Q: What does PBEsol give for orthorhombic Ti3Mo5 in Amm2?
A: The V/N is 15.4 Å^3/atom.

Q: What does LDA give for tetragonal ordered ZrTe0.75Se0.25 in I4mm?
A: The V/N is 22.5 Å^3/atom.

Q: What does MS1 give for tetragonal ZrS in I4_1md?
A: The V/N is 17.9 Å^3/atom.
In experiments on ZrS (P4/nmm), the volume is 19.88 Å³/atom (diffraction).

Q: What does BLYP give for orthorhombic PdAuNiIn in Pmmm?
A: The V/N is 17.3 Å^3/atom.

Task: estimate the r²SCAN result for PdAg2O in Cmcm.
Answer: V/N 14.8 Å^3/atom

Q: What does PBEsol give for MgN6 in Fddd (remark: doubtful: two programs disagree under PBEsol)?
A: The V/N is 18.3 Å^3/atom.

Task: estimate the PET-OMat-S+D3(BJ) (machine-learned potential) result for R-phase BiFeO3.
Answer: V/N 12.6 Å^3/atom
Experimentally, it has a volume of 12.36 Å³/atom (296 K, diffraction).

Q: What does r²SCAN give for LaNdO3 in R3c?
A: The V/N is 17.1 Å^3/atom.

Task: estimate the r2SCAN+rVV10 result for triclinic C12H24MgO2 in P-1.
Answer: V/N 7.8 Å^3/atom

Task: estimate the r2SCAN+rVV10 result for tetragonal Cs2TaI5Cl in I4mm.
Answer: V/N 40.8 Å^3/atom

Q: What does r²SCAN give for tetragonal Mg3Pt2Au in P4/mmm?
A: The V/N is 16.1 Å^3/atom.

Q: What does r2SCANh give for CaGe2O5 in Pbam?
A: The V/N is 10.8 Å^3/atom.
Experimentally, CaGe2O5 (P1) has a volume of 11.28 Å³/atom (diffraction).

Q: What does HSE06 give for tetragonal Ba6Bi3O2 in I4/mmm?
A: The V/N is 36.8 Å^3/atom.

Q: What does r²SCAN give for a random alloy of NbAs0.733P0.267 in I41md?
A: The V/N is 17.1 Å^3/atom.

Q: What does HSE06 give for Sc2TiN3 in Immm?
A: The V/N is 10.5 Å^3/atom.

Q: What does r²SCAN give for orthorhombic HfSSe in Pnma (remark: doubtful: two programs disagree under PBEsol)?
A: The V/N is 21.3 Å^3/atom.

Task: estimate the r²SCAN result for NaO2Cl in C2/c (-0.5% uniaxial strain along [001]).
Answer: V/N 14.7 Å^3/atom

Q: What does r²SCAN give for tetragonal Sr2Cu4AuAs3 in P-4m2?
A: The V/N is 18.8 Å^3/atom.

Task: estimate the r²SCAN result for trigonal Ca10V6O25 in P-3.
Answer: V/N 13.7 Å^3/atom

Task: estimate the LDA+SOC result for hexagonal Cs2AgAuSe2 in P-6m2.
Answer: V/N 29.5 Å^3/atom

Q: What does r²SCAN give for tetragonal ZnSe in P4_2/mnm ((100) plane strained biaxially by +1.5%)?
A: The V/N is 24.0 Å^3/atom.
When unstrained ZnSe (F-43m) is measured, the volume is 22.76 Å³/atom (diffraction).

Q: What does r²SCAN give for MgZn4Ga in F-43m?
A: The V/N is 16.1 Å^3/atom.

Task: estimate the r²SCAN result for cubic Ca6SnSiNF in F-43m.
Answer: V/N 22.5 Å^3/atom

Q: What does PET-OMat-S+D3(BJ) (machine-learned potential) give for HfZr2S6 in R-3?
A: The V/N is 21.7 Å^3/atom.

Task: estimate the r2SCAN+U result for hexagonal CaNiMoO6 in P-6c2.
Answer: V/N 12.1 Å^3/atom

Task: estimate the MACE-MPA-0 (machine-learned potential) result for orthorhombic ordered Ba0.5Ca0.5O2 in Cmmm (superlattice with 1/1 periodicity).
Answer: V/N 15.4 Å^3/atom

Task: estimate the r2SCAN+U result for tetragonal TiNb4O5 in P4/m.
Answer: V/N 12.2 Å^3/atom

Q: What does r²SCAN give for tetragonal ordered BaMg0.5Zn3.5 in P-4m2?
A: The V/N is 22.9 Å^3/atom.

Q: What does r2SCAN+rVV10 give for LaYGeS in R3m?
A: The V/N is 25.7 Å^3/atom.

Task: estimate the r²SCAN result for BaTiRuO6 in P312.
Answer: V/N 14.7 Å^3/atom

Q: What does r²SCAN give for LaLuO3 in P-6m2?
A: The V/N is 20.0 Å^3/atom.

Q: What does r2SCAN+rVV10 give for orthorhombic BaSrZnTe3 in Pnma?
A: The V/N is 34.3 Å^3/atom.